Calculated properties

Experiment gives CoTiO3 (R-3) an ordered moment of 3.08 μB (for Co, at 1.5 K, by neutron diffraction, on a powder). With revPBE, we obtain for CoTiO3 (R-3) a m_spin(Co) of 2.45 Bohr magnetons.